Computed values

Experiment gives MgO (Fm-3m) a linear thermal expansion coefficient of 14 10⁻⁶/K (ceramic, mean), a Grüneisen parameter of 1.6 (polycrystal, 99.95% dense, 307.75 K, from volume expansion), a heat capacity of 37 J/(mol K) (cubic, 311 K) and a standard entropy of 27 J/(mol K) (cubic). PET-OMAD-S (machine-learned potential) gives MgO a direction-averaged CLTE at room temperature of 10.89 ppm/K, a Grüneisen constant γ at room temperature of 1.597, a C_p at room temperature of 37.90 J/(mol K) and an entropy at 298.15 K of 27.76 J/(mol K).
In experiments on CaO (Fm-3m), the linear thermal expansion coefficient is 13 10⁻⁶/K (ceramic, 293 to 1273 K), the Grüneisen parameter is 1.27, the heat capacity is 42.8 J/(mol K) (lime, 298 K) and the standard entropy is 38.1 J/(mol K) (lime, 298.15 K). PET-OMAD-S (machine-learned potential) gives rock-salt CaO (Fm-3m) a direction-averaged CLTE at room temperature of 12.00 ppm/K, a Grüneisen constant γ at room temperature of 1.524, a C_p at room temperature of 43.10 J/(mol K) and an entropy at 298.15 K of 41.26 J/(mol K).
DFT-PBEsol predicts that ordered Sn0.125Si0.875 (P3m1, #156) (remark: doubtful: differences from other cells or methods may come from unequal k-meshes, smearings or other settings) has a direction-averaged CLTE at room temperature of -0.377 ppm/K, a Grüneisen constant γ at room temperature of -0.058 and an entropy at 298.15 K of 24.69 J/(mol K).
In experiments on NiAl (Pm-3m), the linear thermal expansion coefficient is 13.5 10⁻⁶/K (polycrystal, 293 to 473 K, push-rod dilatometry), the heat capacity is 45.9 J/(mol K) (300 K) and the standard entropy is 54.1 J/(mol K) (cubic, 298 K). PET-OMAD-S (machine-learned potential) predicts that B2 NiAl (Pm-3m, #221) has a direction-averaged CLTE at room temperature of 14.29 ppm/K, a Grüneisen constant γ at room temperature of 2.108, a C_p at room temperature of 45.96 J/(mol K) and an entropy at 298.15 K of 52.82 J/(mol K).
In the lab, GaP (F-43m) shows a linear thermal expansion coefficient of 5.3 10⁻⁶/K (zincblende, 300 K), a Grüneisen parameter of 0.76 (high-temperature value, thermal expansion), a heat capacity of 43.87 J/(mol K) (298 K) and a standard entropy of 52.3 J/(mol K) (cubic, 298 K). DFT-PBEsol predicts that GaP has a direction-averaged CLTE at room temperature of 4.907 ppm/K, a Grüneisen constant γ at room temperature of 0.697, a C_p at room temperature of 43.76 J/(mol K) and an entropy at 298.15 K of 52.40 J/(mol K).
When La2O2S (P-3m1) is measured, the linear thermal expansion coefficient is 3 10⁻⁶/K (hexagonal, single crystal, in the basal plane). DFT-PBEsol gives hexagonal La2O2S (P-3m1) a direction-averaged CLTE at room temperature of 9.105 ppm/K, a Grüneisen constant γ at room temperature of 1.547, a C_p at room temperature of 111.55 J/(mol K) and an entropy at 298.15 K of 132.05 J/(mol K).
DFT-PBEsol gives Mg4Ni3AgSb4 (P-43m, #215) a direction-averaged CLTE at room temperature of 13.86 ppm/K, a Grüneisen constant γ at room temperature of 1.726, a C_p at room temperature of 290.9 J/(mol K) and an entropy at 298.15 K of 398.6 J/(mol K).
As measured, ZnS (F-43m) has a linear thermal expansion coefficient of 7 10⁻⁶/K (zincblende), a Grüneisen parameter of -0.14 (zincblende, low-temperature limit, from thermal expansion), a heat capacity of 10.8 cal/(mol K) (sphalerite, 298 K) and a standard entropy of 57.7 J/(mol K) (cubic, 298 K). PET-OMAD-S (machine-learned potential) gives cubic ZnS a direction-averaged CLTE at room temperature of 6.241 ppm/K, a Grüneisen constant γ at room temperature of 0.731, a C_p at room temperature of 45.22 J/(mol K) and an entropy at 298.15 K of 58.96 J/(mol K).
In the lab, MgSe (phase not stated) shows a standard entropy of 62.8 J/(mol K) (298 K). In the lab, MgSe (rock salt, Fm-3m) shows a heat capacity of 47.98 J/(mol K) (298 K). PET-OMAD-S (machine-learned potential) gives zinc-blende MgSe (F-43m) a direction-averaged CLTE at room temperature of 5.959 ppm/K, a Grüneisen constant γ at room temperature of 0.541, a C_p at room temperature of 46.32 J/(mol K) and an entropy at 298.15 K of 69.32 J/(mol K).
Experimentally, HfC (Fm-3m) has a linear thermal expansion coefficient of 6.6 10⁻⁶/K (B1 (NaCl), MC_x), a heat capacity of 34.4 J/(mol K) (298.15 K) and a standard entropy of 40.1 J/(mol K) (298 K). PET-OMAD-S (machine-learned potential) predicts that rock-salt HfC (Fm-3m) has a direction-averaged CLTE at room temperature of 6.632 ppm/K, a Grüneisen constant γ at room temperature of 1.740, a C_p at room temperature of 38.74 J/(mol K) and an entropy at 298.15 K of 41.60 J/(mol K).
DFT (LDA) predicts that MgZnTe2 (P-4m2) has a direction-averaged CLTE at room temperature of 5.532 ppm/K, a Grüneisen constant γ at room temperature of 0.580, a C_p at room temperature of 95.00 J/(mol K) and an entropy at 298.15 K of 157.76 J/(mol K).
PET-OMAD-S (machine-learned potential) gives Y3ScNi4Bi4 (P-43m, #215) a direction-averaged CLTE at room temperature of 11.55 ppm/K, a Grüneisen constant γ at room temperature of 1.614, a C_p at room temperature of 292.0 J/(mol K) and an entropy at 298.15 K of 444.5 J/(mol K).